Computed values

- Sn4Cu2Sr3 (space group C2/m): r²SCAN reflectance (450 nm) 41 %, reflectance (550 nm) 47 %, reflectance (633 nm) 45 %, reflectance (650 nm) 44 %
- tantalum diantimonide (space group C2/m): r²SCAN sunlight absorbed by an opaque piece 52 %, daylight through a 10 nm film 20 %, width of hyperbolic range 0.00 eV, mean interband ε2 from 800 to 2500 nm 17
- La4SbAs2 (space group Cmcm): r²SCAN+rVV10 elastic constant (C11) 103 GPa, elastic constant (C12) 46.7 GPa, elastic constant (C13) 33.0 GPa, elastic constant (C22) 81.1 GPa, elastic constant (C23) 48.9 GPa, elastic constant (C33) 76.2 GPa
- TiZnSc2O6 (space group R-3): HSE theoretical smallest direct gap 4.803 eV, hole mass (harmonic mean over directions) 1.073 m_e, shear modulus (Hill average) 73.56 GPa, Young's modulus (Hill average) 191.0 GPa, elastic constant C11 294.2 GPa, elastic constant C12 147.1 GPa
- In2AuPt2 (space group Immm): r²SCAN theoretical band gap 0.00 eV
- graphite (carbon) (space group P63/mmc): r²SCAN+rVV10 lowest optical phonon at the zone centre (negative if imaginary) 46.93 cm⁻¹
- NbInCa2O6 (space group P21/c), electron transport: r²SCAN+SOC Seebeck coefficient at 300 K (doping 1e+18 per cm³) -514 μV/K, Seebeck coefficient at 300 K (doping 1e+19 per cm³) -320 μV/K, Seebeck coefficient at 300 K (doping 1e+20 per cm³) -160 μV/K, Seebeck coefficient at 300 K (doping 1e+21 per cm³) -69 μV/K
- vanadium(III) oxychloride (space group Pmmn): revPBE (remark: it relaxed far from the starting structure) lattice constant a 3.377 Å, lattice constant b 3.800 Å, lattice constant c 10.210 Å; vs experiment: a = 3.3, b = 3.78, c = 7.91 Å (diffraction, on the paper's own axes)